r2SCAN+U predicts that PtNiO3 (space group R-3) has an elastic modulus c15 of -23.2 GPa.
B3PW91 predicts that lithium barium orthosilicate (space group I-42m) ((100) in-plane biaxial strain of -1%) has a theoretical minimum direct band gap of 6.866 eV and a median optical transition energy E_med of 13.11 eV.
Experimentally, undoped Al2O3 (θ, C2/m) has a band gap of 7.4 eV. DD-RSH-CAM predicts that Pb substituting for Al (4-fold site) in theta-Al2O3 (space group C2/m) (1 in 16) (remark: doubtful) has a theoretical maximum bandgap in the neighbourhood of the Fermi energy of 3.125 eV.
r2SCAN+rVV10 gives Fm-3m HoAs (100) on an Imma Zn2SnO4 (010) [spinel (110)] substrate (remark: this method failed a lab check: work of separation) an interfacial work of separation of 1.66 J m-2.
r²SCAN predicts that Mg2RuSn (space group F-43m) has an E_form of -0.05 eV per atom.
r²SCAN gives Pt3PdLa2Si4 (space group P-4m2) an avg. Bader vol. (La) of 20.1 Å3, an avg. Bader vol. (Pd) of 18.9 Å3, an avg. Bader vol. (Pt) of 23.7 Å3 and an avg. Bader vol. (Si) of 13.1 Å3.
r2SCAN+U shifted to the HSE06 gap gives ULi5O5 (space group C2/m) an absorption threshold for vertical transitions at α = 1 μm⁻¹ of 4.34 eV, a theoretical absorption edge offset above E_g of 0.45 eV, an absorption threshold for vertical transitions at α = 10 μm⁻¹ of 5.73 eV, an α at 589 nm (direct transitions only) of 0.00 per μm and an ideal PCE at 0.5 μm absorber thickness (direct transitions only) of 0.0 %.
GGA-PBEsol predicts that NiZr3N (space group Cmcm) has a softest optical mode frequency at q = 0 (negative if unstable) of 102.6 cm^-1.
r2SCAN+rVV10 predicts that Pm-3m ThRh3(110) on I-42d CuAlS2(101) (remark: this method failed a lab check: work of separation) has an interfacial work of separation of 2.22 J m-2.
r2SCAN+rVV10 gives Cs2Au3Sb4 (space group Fmmm) an E_form of -0.33 eV per atom.
HSE predicts that InP8N14 (space group Imm2) has an average volume per atom of 12.9 Å³ per atom.
r²SCAN predicts that Tl2CrV2Se6 (space group C2/m) has a bandgap calculated with spin–orbit coupling (SOC) of 0.00 eV.
r²SCAN gives ScPdPt (space group P63/mmc) an optical dielectric constant (real part, 633 nm) of 1.0 and an imaginary relative permittivity (2nk) at 633 nm of 15.
r²SCAN gives CoTbC2 (space group Amm2) an Im ε_inter at ħω = 0.5 eV of 6.6, an Im ε_inter at ħω = 0.75 eV of 23, an Im ε_inter at ħω = 1 eV of 19, an Im ε_inter at ħω = 1.25 eV of 17, an Im ε_inter at ħω = 1.5 eV of 13 and an Im ε_inter at ħω = 2 eV of 11.
HSE predicts that AuBeCsS2 (space group Cmme) has a theoretical electronic band gap of 2.01 eV.
GGA-PBEsol predicts that ZnCd2BeS4 (space group R3m) (under uniaxial strain of +2.4% in the [11-20] direction, other dimensions fixed) has a static relative permittivity of 10.1.
r2SCAN+rVV10 predicts that AuY2Sb4 (space group P-4m2) has a maximum ρλ over the transport axes of 43.3 ×10⁻¹⁶ Ω m².
r2SCAN+U predicts that ZnNi2F6 (space group P42/mnm) has a hole effective mass in the ab plane of 6.5 m0 and a m_h* (∥ c) of 2.8 m0.
HSE predicts that In on Cd's site in zinc-blende CdTe (space group F-43m) (remark: shallow levels aren't counted) has an only thermodynamically stable charge state of 1 e.
r²SCAN gives InAu5Pd6 (space group P2/m) a polycrystalline shear modulus in the Voigt-Reuss-Hill approximation of 39.68 GPa, a polycrystalline Young's modulus (Hill) of 110.0 GPa, a Hill-averaged Poisson ratio of 0.387, a speed of sound (longitudinal, polycrystalline) of 3.821 km/s, a polycrystalline transverse sound velocity of 1.643 km/s and a Debye temperature from elastic constants of 217.7 K.
r2SCAN+SOC gives mobile electrons in Ga4CdP4S (space group R3m) a thermoelectric power (TEP) at 900 K with doping of 1e+18 per cubic centimetre of -687 μV K⁻¹, a thermoelectric power (TEP) at 900 K with doping of 1e+19 per cubic centimetre of -489 μV K⁻¹, a thermoelectric power (TEP) at 900 K with doping of 1e+20 per cubic centimetre of -295 μV K⁻¹ and a thermoelectric power (TEP) at 900 K with doping of 1e+21 per cubic centimetre of -124 μV K⁻¹.
r2SCAN+rVV10 gives SnY4AsSe2 (space group P2/m) a Fermi-level density of states of 0.24 per eV per atom.
r2SCAN+rVV10 predicts that Pb2AgSrCl8 (space group P2/m) has an abs. cross section per particle volume (small sphere in water, 400–700 nm) of 4.5 μm²/μm³ and an abs. cross section per particle volume (small sphere in water, 700–1350 nm) of 6.5 μm²/μm³.
r²SCAN gives a neutral C vacancy (site 5 of 6) in Nb2WSi3C6 (space group P3m1) (48-atom cell) a mean density of states in a window of roughly ±0.4 eV centred on E_F of 0.291 states/eV per atom.
r²SCAN gives ZnSr2O2BrCl (space group I4mm) a hull distance of 15 meV/atom, an energy of cohesion of 4.38 eV per atom and a theoretical density of 4.80 g/cm3.
Experiment gives CaSi2B2O8 (Pnma) a static permittivity of 6.74 (by parallel-plate capacitance, on a single crystal). BLYP predicts that danburite (CaSi2B2O8) has a static relative permittivity of 8.0.
a learned potential, on a structure that the potential relaxed and DFT didn't predicts that SnPd5Co2S2 (space group I4/mmm) has a volume of the MLFF-optimized structure without DFT optimization of 14.40 Å³ per atom, a MLFF formation energy E_form of the MLFF-optimised structure without DFT re-optimisation of -0.351 eV per atom and a MLP-predicted formation energy with respect to competing phases for a structure relaxed by the MLP only, without DFT of 113 meV/atom.
HSE06+SOC predicts that AuRhS2 (space group R-3m) has an intrinsic electrical conductivity divided by the relaxation time at 900 K of 0.0015 ×10¹⁸ per Ω m s.
r²SCAN gives Ni4CaAs3 (space group P4/mmm) an absolute value of the nuclear quadrupole coupling constant of nickel of 8.55 MHz and a position of the highest-frequency peak in the nickel NQR spectrum of 4.38 MHz.
r²SCAN gives Zr2AuZn (space group I4/mmm) an absolute value of the spin moment μ_S at the Zr site (SOC included) of 0.34 μB.
r2SCAN+rVV10 gives Na2Pb3I8 (space group C2/m) an average volume per atom of 40.9 Å³ per atom.
r²SCAN gives Cr2MoV3 (space group P4/mmm) an Im ε_inter at ħω = 0.5 eV of 84, an Im ε_inter at ħω = 0.75 eV of 38, an Im ε_inter at ħω = 1 eV of 30, an Im ε_inter at ħω = 1.25 eV of 25, an Im ε_inter at ħω = 1.5 eV of 29 and an Im ε_inter at ħω = 2 eV of 31.